BaHI (space group P4/nmm) by r2SCAN+rVV10 -> energy of formation -1.47 eV per atom
Al2Mo4O9 (space group P321) by r2SCAN+U -> density 6.02 g/cm³, energy above competing phases 38 meV/atom
MgCu2SiSe4 (space group Pmn21), +1.5% biaxial strain in the (010) plane by DFT-PBEsol -> volume 22.0 Å³ per atom [experiment: unstrained MgCu2SiSe4 (Pmn21): volume = 21.98 Å³/atom (293 K, diffraction)]
CsPr2Ag3Te5 (space group Cmcm) by r2SCAN+rVV10 -> density 6.45 g/cm³, energy above competing phases -12 meV/atom
K2MoBr6 (space group I4/m) by r2SCAN+U+rVV10 -> hole mass (in the ab plane) 4.0 m_e, hole mass (along c) 1.6 m_e
CaMnF6 (space group Fm-3m), (111) slab, terminated by a half layer of Ca over 3 F by r2SCAN+U -> surface energy 0.40 J/m²
Y7NiSe5 (space group Cmcm) by DFT-r2SCAN -> plasma frequency 2.44 eV, rms Fermi velocity 3.31 ×10⁵ m/s, resistivity times mean free path 30.4 ×10⁻¹⁶ Ω m², lowest plasma frequency 2.03 eV, highest plasma frequency 2.87 eV, resistivity times mean free path along best axis 22.7 ×10⁻¹⁶ Ω m²
ZrNbNiSi2 (space group C2/m) by DFT-r2SCAN -> plasma frequency 3.09 eV, rms Fermi velocity 3.38 ×10⁵ m/s, resistivity times mean free path 18.5 ×10⁻¹⁶ Ω m², lowest plasma frequency 2.99 eV, highest plasma frequency 3.22 eV, resistivity times mean free path along best axis 17.6 ×10⁻¹⁶ Ω m²
Rb2Gd2Te3S (space group P3m1) by r2SCAN+rVV10 -> energy above hull 30 meV/atom, cohesive energy 4.33 eV/atom, density 5.39 g/cm³, formation energy with spin-orbit coupling -1.725 eV/atom
La3NbO7 (space group Pnma), (110) slab, terminated by a half layer of O over O, O, 2 O, 2 O, 2 La, La2Nb2, 2 La, 2 O, 2 O, O, O, 2 O and O, from the bulk band edges by DFT-r2SCAN -> surface electron affinity 2.69 eV
Hf3NbV8 (space group R3m) by DFT-r2SCAN -> states at the Fermi level 1.60 per eV per atom
Ag2SnSe3 (space group Cmc21), (010) surface, 11.0 Å film by DFT-r2SCAN -> surface energy 0.23 J/m²
phi-AgIn2 (space group I4/mcm), Fe at the Ag position (FeAg), 1 in 8 by DFT-r2SCAN -> lattice constant a 6.895 Å, lattice constant c 5.576 Å, mean distance from the doped site to its 10 nearest neighbours 2.863 Å, change in volume per atom -1.390 %
diamond cubic Si, C interstitial adjacent to a substitutional S dopant (C_i–S_Si) by DFT-r2SCAN (remark: S_Si–C_i(0) can rearrange into a lower defect; S_Si–C_i(0) has rearranged away from the named sites; S_Si–C_i can rearrange into a lower defect) -> transition level above valence band (+1/0) -0.02 eV
TiPdNiAu (space group I-4m2) by DFT-r2SCAN -> volume 14.4 Å³ per atom
Sc2Ir3Si (space group P63/mmc) by DFT-r2SCAN -> interband ε2 (3 eV) 19, interband ε2 (5 eV) 8.1
La4IrSn (space group C2/c) by DFT-r2SCAN -> mean Bader basin volume (La) 27.8 Å³, mean Bader basin volume (Ir) 37.3 Å³, mean Bader basin volume (Sn) 43.6 Å³
KNbS3 (space group Amm2) by TASK -> mean electron mass 0.33 electron masses
WCo4Al5 (space group P4/mmm) by PET-OMat-S (machine-learned potential) -> volume 12.4 Å³ per atom
Sc3ZrC2Te2 (space group P3m1) by DFT-r2SCAN -> wavelength (dip in reflectance) 420 nm, reflectance (dip in reflectance) 34 %
TmNiP (space group P63/mmc) by DFT-r2SCAN -> states at the Fermi level 0.40 per eV per atom
layered Li2MnO3 (space group C2/m) by r2SCAN+U -> vibrational free energy (50 K) 78 meV/atom, vibrational free energy (100 K) 77 meV/atom, vibrational free energy (200 K) 73 meV/atom, vibrational free energy (298 K) 62 meV/atom, vibrational free energy (600 K) -4 meV/atom, vibrational free energy (1000 K) -146 meV/atom
MgPbSSe (space group P-6m2) by SevenNet-0 (machine-learned potential) -> lowest optical phonon at the zone centre (negative if imaginary) 26.40 cm⁻¹
MgCdHg2Se4 (space group Cm) by MGGAC -> mean electron mass 0.12 electron masses